Calculated properties

According to r2SCAN, Cs2Cd3ZnF12 (R-3m) has a cell volume per atom of 18.2 Å³/atom.
At the r2SCAN level, MgZnSe₂ (I4̄2d) shows a cell volume per atom of 24.5 Å³/atom.
At the r2SCAN level, Ca₂Ag₄In₅ (Immm) shows a cell volume per atom of 23.1 Å³/atom.
According to r2SCAN, AgRuO₃ (R3̄) has a cell volume per atom of 12.7 Å³/atom.
At the SevenNet-l3i5 (machine-learned potential) level, SrTa2O6 (P4/mmm) shows a cell volume per atom of 14.1 Å³/atom. Experimentally, SrTa2O6 (Pnma) has a volume of 13.12 Å³/atom (diffraction).
At the r2SCAN level, Cs3Ag2I (P4/mmm) shows a cell volume per atom of 46.1 Å³/atom.
At the r2SCAN level, NbW₂Mo₈ (C2/m) shows a cell volume per atom of 15.9 Å³/atom.
At the PBEsol level, Sn₃Se₄ (C2/m) ((001)-plane biaxial strain: -1%) shows a cell volume per atom of 27.1 Å³/atom.
According to r2SCAN, Mg₃MoN₄ (Pmn2₁) ((010)-plane biaxial strain: +0.75%) has a cell volume per atom of 12.9 Å³/atom.
At the r2SCAN level, BeCd₃Se₂Te₂ (Cmm2) shows a cell volume per atom of 28.5 Å³/atom.
According to HSE06+D3, CSe2 (P42/mnm) (remark: doubtful: it relaxed to a cell whose proportions differ from the given one's by over 8%) has a cell volume per atom of 35.7 Å³/atom.
At the PBEsol level, CdCo₃O₄ (R3̄m) (remark: not the ground state) shows a cell volume per atom of 10.0 Å³/atom.
According to r2SCAN, NiGe₄ (Cmmm) (ISPIN = 1) has a cell volume per atom of 17.0 Å³/atom.
According to r2SCAN, Ta3TiMo2Pt2 (I4mm) has a cell volume per atom of 16.4 Å³/atom.
According to SOGGA, Sr2SiGeH12 (R-3m) (+2.4% biaxial strain in the (0001) plane) has a cell volume per atom of 10.1 Å³/atom.
At the r2SCAN level, Pt₃Ga₅Ge (C2/c) shows a cell volume per atom of 17.5 Å³/atom.
At the PBEsol level, TaSn2 (I4/mcm) shows a cell volume per atom of 21.8 Å³/atom. In the lab, TaSn2 (Fddd) shows a volume of 22.04 Å³/atom (diffraction).
According to r2SCAN+rVV10, Mg₂V₂O₇ (P3̄) has a cell volume per atom of 10.8 Å³/atom. Experiment gives Mg2V2O7 (P-1) a volume of 12.13 Å³/atom (diffraction).
At the r2SCAN+D3(BJ) level, In₅Ga₃Te₂Se₆ (Cm) shows a cell volume per atom of 29.3 Å³/atom.
According to PET-MAD-S 1.6 (machine-learned potential), BaGa3Si (I4mm) has a cell volume per atom of 21.8 Å³/atom.
At the r2SCAN level, FeNi₂CuN (P4/mmm) shows a cell volume per atom of 10.4 Å³/atom.
According to r2SCAN, alpha-BiB₃O₆ (C2) has a cell volume per atom of 11.4 Å³/atom. Measurements on BiB3O6 (C2) find a volume of 11.13 Å³/atom (diffraction).
According to r2SCAN+rVV10, As₂Se₃ (P2₁/m) has a cell volume per atom of 23.9 Å³/atom. Experiment gives As2Se3 (P21/c) a volume of 25.93 Å³/atom (diffraction).
According to PBEsol, Cu₄Au₄In (Cm) has a cell volume per atom of 15.0 Å³/atom.
At the r2SCAN level, Mg₄SnSi (R3̄m) shows a cell volume per atom of 23.4 Å³/atom.
At the rVV10 level, ZrTi₃Te₈ (R3̄m) shows a cell volume per atom of 29.7 Å³/atom.
According to r2SCAN, Sr₂ZrTiO₆ (P4mm) has a cell volume per atom of 13.2 Å³/atom.
At the r2SCAN level, LiYbAg2SbP (P-3m1) (2 + 2 superlattice) shows a cell volume per atom of 19.8 Å³/atom.
According to r2SCAN+rVV10, Fe4Co5 (I4/mmm) has a cell volume per atom of 11.2 Å³/atom.
According to PBE, PdGa (P2₁3) has a cell volume per atom of 15.3 Å³/atom. Experimentally, PdGa (P213) has a volume of 14.68 Å³/atom (295 K, diffraction).
According to r2SCAN+rVV10, C₁₀H₂₄AlNO (P1̄) has a cell volume per atom of 7.9 Å³/atom.
At the r2SCAN+rVV10 level, NaTl₃Th₂Te₆ (C2/m) shows a cell volume per atom of 36.1 Å³/atom.